Simulation summary

Calculations on MgFe11O18 (#1) with r²SCAN+U yield a magnetic moment of 0.1 Bohr magnetons per atom.
Calculations on the (110) surface of ZnNi9O10 (#2) (terminated by ZnNi4O5 over Ni5O5, from the bulk band edges) with DFT-HSE06 yield a CBM depth below vacuum of 1.5 eV.
With DFT-r2SCAN, we obtain for Ta7Re4B4 (#71) a formation energy with respect to competing phases of -1 meV/atom.
Calculations on ordered In0.125Ga0.375Al0.5Sb (#160) with HISS yield a mean atomic volume of 29 Å³/atom.
Calculations on InMoO4 (#164) with r²SCAN+U yield a mean atomic volume of 18 Å³/atom.
Calculations on BaCa2Zn (#71) with DFT-r2SCAN yield a size of the Ca NMR quadrupolar coupling CQ of 1.56 MHz, a highest-frequency Ca NQR line of 0.335 MHz, a principal component of the electric field gradient at the zinc site of 1.28 ×10²¹ V/m², an asymmetry parameter η of the Zn EFG tensor of 0.36, a size of the Zn NMR quadrupolar coupling CQ of 3.78 MHz and a highest-frequency Zn NQR line of 1.11 MHz.
Calculations on SnMoO2 (#13) with r²SCAN+U yield a B0 of 125 GPa.
Calculations on WPd2Pt2 (#12) with DFT-r2SCAN yield a shear modulus G of 103 GPa, an elastic modulus of 274 GPa, a Poisson ratio of 0.33, a D_calc of 17.4 g/cm3, a bulk modulus (K) of 262 GPa and an elastic anisotropy index Aᵁ of 0.65.
Calculations on KBaVS4 (P21/m) with r²SCAN+rVV10 yield a size of the Ba NMR quadrupolar coupling CQ of 36.2 MHz, a highest-frequency Ba NQR line of 19.4 MHz, a principal component of the electric field gradient at the vanadium site of -1.71 ×10²¹ V/m², an asymmetry parameter η of the V EFG tensor of 0.20, a size of the V NMR quadrupolar coupling CQ of 2.15 MHz and a highest-frequency V NQR line of 0.460 MHz.
With DFT-HSE06, we obtain for the (01-12) surface of BaNi2V2O8 (R-3) (ending in O over Ni, from the bulk band edges) a valence band maximum below the vacuum level of 7.5 eV.
With DFT-r2SCAN, we obtain for YbRhIn (#62) an ε″ (interband, 0.5 eV) of 95, an ε″ (interband, 0.75 eV) of 59, an ε″ (interband, 1 eV) of 37, an ε″ (interband, 1.25 eV) of 29, an ε″ (interband, 1.5 eV) of 23 and an ε″ (interband, 2 eV) of 16.
With DFT-HSE06, we obtain for Zn15Be16SnTe32 (#119) a mean atomic volume of 26 Å³/atom.
Calculations on SrMg3In4 (#123) with DFT-r2SCAN yield a real part of the relative permittivity at 633 nm of -19 and a dielectric loss factor ε″ at 633 nm wavelength of 13.
Calculations on Ag2FeSnS4 (Fmm2) with HISS yield a mean atomic volume of 23 Å³/atom. Experiment gives Ag2FeSnS4 (I-42m) a volume of 22.57 Å³/atom (diffraction).
Calculations on Ta-site Nb (NbTa) in Zr2TaMoC4 (#1) (1 in 4) with DFT-HSE06 (remark: doubtful: the cells may differ in a second way, such as a distortion that only some of them made, so their differences needn't come from the stated change) yield a density of states within about 0.4 eV of the Fermi energy of 0.242 states/eV per atom.
Calculations on the 2D heterostructure WTeSe/MoTeSe with HSE06 with r²SCAN's spin-orbit shift yield a computed energy gap of MoTeSe of 1.592 eV and a computed energy gap of WTeSe of 1.493 eV.
With DFT-r2SCAN, we obtain for AgCrZrSe4 (Imma) a computed E_gap of 0.6 eV.
With DFT-r2SCAN, we obtain for neutral Ar in an interstitial position (Ar_i) in Rb2ZrBr6 (#87) (36-atom cell) a computed largest Eg near the Fermi energy of 3.116 eV and a computed energy of the lowest unoccupied state relative to the highest occupied state of 3.116 eV.
Calculations on C28H22O2S4 (#14) (at 2 GPa) with HSE06+D3(BJ) yield an effective mass of electrons of 1.92 m₀.
Calculations on Mn3In2Br8 (#12) with r²SCAN+U+rVV10 shifted to the HSE06 gap yield an index of refraction for b-polarized light (589 nm) of 2.07, a refractive index at 589 nm at 5° to the c axis of 2.09 and a refractive index (589 nm, nearly ⊥ bc plane) of 2.17.
Calculations on the Hf3Rh5/Si(001) contact with r²SCAN with HSE06 band edges (remark: this method failed its lab check) yield an Ec − EF at the interface of 0.57 eV and an EF − Ev at the interface of 0.55 eV.
With r²SCAN+U, we obtain for CeMoO4 (#15) a mean atomic volume of 13 Å³/atom.
Calculations on LaZn3N3 (P63/mmc) with DFT-HSE06 yield a computed Eg (direct) of 1.89 eV and a bandgap calculated with spin–orbit coupling (SOC) of 1.88 eV.
Calculations on K3DySi2O7 (#193) with r²SCAN shifted to the HSE06 gap (remark: 4f levels left out) yield a direct absorption onset at α = 1 μm⁻¹ of 6.35 eV, a computed onset–gap separation (E_onset − E_gap) of 1.03 eV, a direct absorption onset at α = 10 μm⁻¹ of 7.22 eV, an optical absorption coefficient for vertical transitions at a wavelength of 589 nm of 0.00 per μm and a maximum theoretical PV efficiency for a 0.5-micrometer-thick absorber (direct absorption only) of 0.0 %.
Calculations on Sc2ZnAl (#123) (+2% biaxial strain in the (110) plane) with PET-OMAD-S (machine-learned potential) yield a mean atomic volume of 19 Å³/atom.
Calculations on ordered ZnIn0.5Al1.5O4 (#166) with DFT-r2SCAN yield a D_calc of 5.27 g/cm3 and an energy of cohesion of 5.32 eV/atom.
Calculations on the cubic ZnS(110)/cubic SrTiO3(110) heterointerface with r²SCAN+rVV10 with HSE06 band edges yield a valence band lineup (ZnS measured from SrTiO3) of 1.97 eV and a conduction band lineup (ZnS measured from SrTiO3) of 2.04 eV.
With r²SCAN+rVV10, we obtain for Cs2LiAlBi2 (#72) a centroid of the occupied Bi 6p PDOS (E_VBM = 0) of -1.49 eV.
With r²SCAN+rVV10, we obtain for glassy SiC0.875N0.625 (2.489 g/cc) (remark: a learned potential made the glass) a Young's modulus E of 203.581 GPa, an average CN of 3.443, an average nearest-neighbor bond length of 1.803 Å, an energy of formation of -0.133 eV/atom and a pressure of -7.012 GPa.
Calculations on Co2Ni3Al4 (Pmmm) with DFT-PBEsol yield a D_calc of 5.290 g/cm3, an average nearest-neighbor distance of 2.375 Å, a unit-cell parameter a of 4.028 Å, a length of lattice vector b of 4.029 Å, a lattice parameter c of 7.773 Å and an average of the 10 shortest interatomic distances from the Ni site of 2.435 Å.
With EAM (force field), we obtain for Cu2AgAu (#10) a minimum optical phonon frequency ω_min at the Γ point (imaginary modes negative) of 56.59 cm^-1.
With DFT-r2SCAN, we obtain for V2Fe3Al (#65) a magnetic moment of 0.0 Bohr magnetons per atom.